When antifluorite Na2S (Fm-3m) (at 8 GPa) is calculated with DFT (PBEsol), the min. optical phonon freq. at Γ (imag. as negative) is 243.3 cm^-1, the Tr(κ_L)/3 at 300 K is 15.53 W/mK and the average lattice thermal conductivity of the isotopically pure crystal at 300 K is 15.59 W/mK. When NiThO3 (Pm-3m) is calculated with r2SCAN+U, the largest local moment is 1.55 Bohr magnetons, the saturation magnetisation μ_0M_s is 0.00 T and the lowest energy among non-FM spin configurations, referenced to FM is -256 meV per magnetic atom. When W7In (P4/mmm) (no spin) is calculated with DFT (r2SCAN), the volume is 16.4 Å³ per atom. We ran DFT (r2SCAN) on HfAuGa (P63mc) and found that its density is 13.57 g/cm³, its E_compound − E_competing phases is -36 meV/atom, its cohesive energy (E_coh) is 4.81 eV/atom and its electronic DOS g(E_F) is 0.25 per eV per atom. When In (I4/mmm) (+1% biaxial strain in the (110) plane) is calculated with DFT (PBEsol), the volume is 25.5 Å³ per atom. As measured, unstrained In (I4/mmm) has a volume of 25.49 Å³/atom (diffraction). We ran DFT-LDA on KScTe2 (R-3m) and found that its ΔE_f is -1.29 eV/atom. When tetragonal Cu2HgI4 (P-42m, tetragonal) is calculated with PET-OMat-S+D3(BJ) (machine-learned potential), the volume is 32.0 Å³ per atom. Experiment gives it a volume of 32.40 Å³/atom (diffraction). When trigonal Sn2SiGeC4 (P3m1, trigonal) ((3,3) superlattice) is calculated with PBEsol+D3(BJ), the hole conductivity effective mass (directional harmonic mean) is 0.414 m0. When orthorhombic Cs3Pt2Ge2Br (Cmcm, orthorhombic) is calculated with r2SCAN+rVV10, from the Fermi surface, the mean plasma energy ħω_p is 2.43 eV. When Ca2ZnBi2 (Cmc21) is calculated with r2SCAN+rVV10, the net spin moment is 0.00 μB per atom. When cubic YbAg (Pm-3m, cubic) is calculated with PBEsol, quasi-harmonic to first order, the α_L (directional mean, 300 K, PBEsol) is 18.1 ×10⁻⁶ K⁻¹, the thermodynamic Gruneisen parameter γ_th from PBEsol at T = 300 K is 1.61 and the PBEsol thermal pressure coefficient at 300 K is 2.99 MPa/K. When tetragonal CuAlSi2P4 (I-4, tetragonal) is calculated with hybrid DFT (HSE06), the calculated band gap is 1.66 eV. When tetragonal LiZnIn2P3 (I-4m2, tetragonal) is calculated with DFT (r2SCAN), the r2SCAN electronic dielectric constant is 9.63. When SrGe3Br5 (P-3m1) is calculated with r2SCAN+rVV10, the density is 4.03 g/cm³, the E_compound − E_competing phases is 64 meV/atom and the cohesive energy (E_coh) is 3.42 eV/atom. When Hf2CCl2 (P-3m1) is calculated with the learned potential PET-MAD, at its own relaxed structure and not DFT's, the equilibrium volume predicted by a machine-learned interatomic potential is 18.15 Å³ per atom, the formation energy (MLIP relaxation, no DFT) is -1.713 eV/atom and the energy above the convex hull after relaxation with a machine-learned potential alone is -116 meV/atom. We ran AM05 on the (10-10) surface of MgZnSe2 (P63mc) (3.6 Å film) and found that its surface ionization potential (IP) is 5.94 eV. We ran DFT (r2SCAN) on rhombohedral BaCe(BO3)2 (R-3, rhombohedral) and found that its volume is 14.5 Å³ per atom. When spinel ZnAl2S4 is calculated with DFT (r2SCAN), the dimensionless Fröhlich parameter α (electrons) is 0.81, the large electron polaron binding energy is 43.6 meV, the clamped-ion dielectric constant ε_∞ for polaron modeling is 5.81, the zero-frequency permittivity ε(0) used in polaron modelling is 10.6 and the mode-averaged longitudinal polar-optical phonon energy is 53 meV. We ran r2SCAN, of the electrons alone, at long wavelengths on trigonal LiLuTe2 (P3m1, trigonal) and found that its refractive index anisotropy (Δn) is 0.405 and its n is 2.546. When Ti4GaAlN2 (P-6m2) is calculated with DFT (r2SCAN), the ΔE_f is -1.31 eV/atom. We ran DFT (r2SCAN) on tetragonal PbZr2GeO8 (I-42m, tetragonal) and found that its static dielectric constant is 23.2. We ran HSEsol on trigonal CaCd2AsP (P3m1, trigonal) and found that its volume is 22.6 Å³ per atom. We ran rev-vdW-DF2 on substitutional Sb on the Se site (Sb_Se) in orthorhombic PbSe (Cmcm, orthorhombic) (1 in every 12 substituted) and found that its lattice parameter a is 4.265 Å, its unit-cell edge length b is 12.10 Å, its c-axis length is 4.491 Å, its average bond length at the dopant site (5 nearest neighbors) is 3.167 Å and its atomic volume change ΔΩ/Ω_0 is 0.934 %. We ran PET-OMAD on cubic ScAs (Fm-3m, cubic) and found that its MLIP-predicted thermal pressure coefficient αK_T at 300 K is 3.08 MPa/K.